{"formula": "rhombohedral Au₂Pb₅", "sg": "No. 166", "xc": "PBEsol", "remark": "without LO-TO splitting", "ω_max(Γ) [1/cm]": 103}
{"formula": "chalcostibite copper antimony disulfide", "sg": "No. 62", "case": "point defect Co(Cu), growth conditions most conducive to defect formation", "xc": "r2SCAN+rVV10 with HSE06 band edges", "formation energy (EF = Eg/2) [eV]": 0.62}
{"formula": "orthorhombic Ba₂O₃Zn", "sg": "No. 71", "case": "ε_[100] = +1%, uniaxial", "xc": "rigid-ion Morse (force field)", "volume per atom [Å³ per atom]": 17.6, "lab value": "unstrained Ba2O3Zn (C2/c): volume = 17.36 Å³/atom (diffraction)"}
{"formula": "In3AlNSb3", "sg": "Amm2", "xc": "HSE06", "E_form [eV per atom]": 0.05}
{"formula": "CoPt(101) contact to BeO(101̄0)", "xc": "r2SCAN+rVV10 with HSE06 band edges", "remark": "this method failed a lab check: a barrier's change between two metals on one substrate", "electron Schottky barrier [eV]": 5.33, "hole Schottky barrier [eV]": 4.27}
{"formula": "Rh2AuGa2", "sg": "P4/mbm", "xc": "r²SCAN", "partial DOS of Rh 4d states at EF per eV and Rh atom": 0.49, "partial DOS of Au 5d states at EF per eV and Au atom": 0.15, "partial DOS of Ga 4s states at EF per eV and Ga atom": 0.030, "partial DOS of Ga 4p states at EF per eV and Ga atom": 0.34}
{"formula": "orthorhombic Ag₃InLa₃Mg₂", "sg": "No. 38", "xc": "r²SCAN", "dimensionless electron–phonon coupling (EPC) strength λ": 0.65, "share of the total EPC constant due to the three lowest-frequency phonon branches [%]": 31, "superconducting Tc [K]": 1.9, "anisotropic superconducting transition temperature [K]": 2.0, "McMillan superconducting critical temperature [K]": 2.1, "Allen–Dynes Tc [K]": 2.2}
{"formula": "Hf(Mn₁₋ₓAlₓ)₂ (x = 0.75)", "sg": "No. 194", "case": "chemically disordered alloy", "xc": "r²SCAN", "site-averaged size of the atomic-sphere spin moment on hafnium [μ_B]": 0.11, "site-averaged size of the atomic-sphere spin moment on manganese [μ_B]": 3.16}
{"formula": "SrO(100) with a La₂Hf₂O₇(110) overlayer", "xc": "r2SCAN+rVV10 with HSE06 band edges", "valence band offset ΔEv (positive if lower in SrO) [eV]": -0.78, "conduction band offset ΔEc (positive if lower in SrO) [eV]": 0.35}
{"formula": "trigonal Ga₂Ir₂LaMg", "sg": "No. 164", "xc": "r²SCAN", "product of resistivity and electron mean free path along the least favourable axis [×10⁻¹⁶ Ω m²]": 42.8}
{"formula": "orthorhombic Al₃NiRu₂", "sg": "No. 65", "case": "keeping the Ru₂PtAl₃ lattice", "xc": "HISS+SOC", "calculated electronic band gap [eV]": 0.00}
{"formula": "Mn3SiO4F2", "sg": "Pnma", "xc": "r2SCAN+U", "largest phonon frequency in the Brillouin zone [1/cm]": 1005, "highest LO phonon frequency at Γ [1/cm]": 1005, "average phonon frequency ⟨ω⟩ [1/cm]": 355, "Debye temperature from the mean lattice vibrational frequency [K]": 681, "largest phonon band gap [1/cm]": 233, "ZPVE [meV atom⁻¹]": 66.0}
{"formula": "orthorhombic B₆Gd₂Ru", "sg": "No. 55", "xc": "r²SCAN", "Ru magnetic moment [μ_B]": -0.06}
{"formula": "beta-lead(II) oxide", "sg": "No. 57", "case": "point defect C(O)", "xc": "DD-RSH-CAM", "(4+/3+) thermodynamic transition level above the valence band edge [eV]": 0.86, "(4+/3+) thermodynamic transition level below the conduction band edge [eV]": 2.53}
{"formula": "monoclinic Mn₃O₈Tl₂", "sg": "No. 12", "xc": "r2SCAN+U", "Bader partial charge averaged over Tl sites [e]": 1.62, "Bader partial charge averaged over Mn sites [e]": 1.90, "Bader partial charge averaged over O sites [e]": -1.12}
{"formula": "monoclinic CdCu₂GeS₂Te₂", "sg": "No. 5", "xc": "r2SCAN + SOC", "remark": "The undoped crystal's own electrons and holes change the coefficient by 10 μV/K or more up to 10¹⁸ per cm³ at 600 K and up to 10¹⁹ at 900 K, and the second set's often at heavier doping and lower temperature too. Those values, of which some even have their sign reversed, hang on the gap, and on giving electrons and holes the same relaxation time. r2SCAN usually makes a gap too narrow. HSE06 gives these bands a gap of 0.97 eV", "smallest principal value of intrinsic σ/τ at room temperature [×10¹⁸ per Ω m s]": 0.00068, "smallest principal value of intrinsic σ/τ at 600 K [×10¹⁸ per Ω m s]": 0.074, "smallest principal value of intrinsic σ/τ at 900 K [×10¹⁸ per Ω m s]": 0.49}
{"formula": "hexagonal AsBrHg₃S₄", "sg": "No. 186", "case": "using the r²SCAN-relaxed structure", "xc": "HSE06", "calculated electronic band gap [eV]": 2.38, "lab value": "optical gap = 2.43 eV (taken as an indirect gap, at room temperature, from a Tauc plot of absorption, on a single crystal)"}
{"formula": "trigonal As₂Sn₂Te₅", "sg": "No. 156", "case": "P3m1 configuration, 36% heteroatomic pairs", "xc": "LDA", "remark": "doubtful: it includes the strain energy of another functional's geometry", "energy measured from that of the P3̄m1 ordering with an unlike-pair fraction of 29% [meV atom⁻¹]": 1.389}
{"formula": "rhombohedral bismuth nickelate", "sg": "No. 148", "xc": "r2SCAN+U", "E_form [eV per atom]": -1.07}
{"formula": "monoclinic B₂BaO₅Zn", "sg": "No. 5", "xc": "r²SCAN", "splitting of the top two valence bands [eV]": 0.66}
{"formula": "monoclinic CGe₂Ir₂La₂", "sg": "No. 12", "case": "Ir-193 Mossbauer data", "xc": "r²SCAN", "isomer shift (IS) at the Ir site relative to Ir metal [mm/s]": 0.39}
{"formula": "monoclinic B₄Ir₅Rh", "sg": "No. 12", "case": "(0 0 1) slab, outermost layer Ir, subsurface B", "xc": "r²SCAN", "workfunction [eV]": 5.15}
{"formula": "Ta(100) grown on cubic ZnS(100), coincidence cell 2", "xc": "r2SCAN+rVV10", "shortest nearest-neighbor distance across the interface [angstrom]": 2.45, "interfacial dipole energy [eV]": -2.53}
{"formula": "orthorhombic Ca₃Sn₄", "sg": "No. 71", "xc": "r²SCAN", "imaginary dielectric function ε2 (interband only) at 3 eV": 17, "imaginary dielectric function ε2 (interband only) at 5 eV": 5.6}
{"formula": "orthorhombic Hf(SO₄)₂·4H₂O", "sg": "No. 70", "xc": "r2SCAN+rVV10", "bulk modulus B [GPa]": 76}
{"formula": "monoclinic Al₃N₄Sc", "sg": "No. 8", "case": "point defect V(Al), 2a (0.24, 0, 0.9)", "xc": "r2SCAN with HSE06 band edges", "full width at half maximum of the emission band at room temperature for electron capture at charge -1 [eV]": 0.46}
{"formula": "rhombohedral CuFe₂O₁₂P₃", "sg": "No. 167", "xc": "r2SCAN+U", "electron effective mass m* [m0]": 4.50}
{"formula": "tetragonal Cd₃HgTe₄", "sg": "No. 121", "case": "point defect Te(Cd), Wyckoff site 2b, x = 0, y = 0, z = 0.5, growth conditions minimizing the defect formation energy", "xc": "r2SCAN+rVV10 with HSE06 band edges", "energy of formation for net charge +2 with the electron chemical potential at the VBM [eV]": 0.81, "energy of formation for net charge +1 with the electron chemical potential at the VBM [eV]": 0.99, "energy of formation for net charge 0 with the electron chemical potential at the VBM [eV]": 1.40, "energy of formation for net charge -1 with the electron chemical potential at the VBM [eV]": 2.52, "energy of formation for net charge -2 with the electron chemical potential at the VBM [eV]": 3.35}
{"formula": "tetragonal AgCuZn", "sg": "No. 129", "xc": "r²SCAN", "nearest-neighbour Cu–Cu distance [angstrom]": 2.49, "minimum Cu–Zn interatomic distance [angstrom]": 2.51, "minimum Ag–Zn interatomic distance [angstrom]": 2.73}
{"formula": "orthorhombic Ca₂GaP₃Pt₇", "sg": "No. 22", "case": "point defect Se(P) (4-fold site), 1 of 12 replaced", "xc": "r²SCAN", "DOS within ~0.4 eV of EF [states/eV per atom]": 0.298}
{"formula": "monoclinic IrKO₈V₂", "sg": "No. 12", "xc": "r²SCAN", "volume magnetization μ0M [T]": 0.12, "Fermi-level spin polarization [%]": -100}
{"formula": "monoclinic AgLi₃Te₆Th₂", "sg": "No. 12", "xc": "r2SCAN+rVV10", "Bader volume averaged over Li sites [Å3]": 4.3, "Bader volume averaged over Ag sites [Å3]": 21.9, "Bader volume averaged over Th sites [Å3]": 23.5, "Bader volume averaged over Te sites [Å3]": 44.6}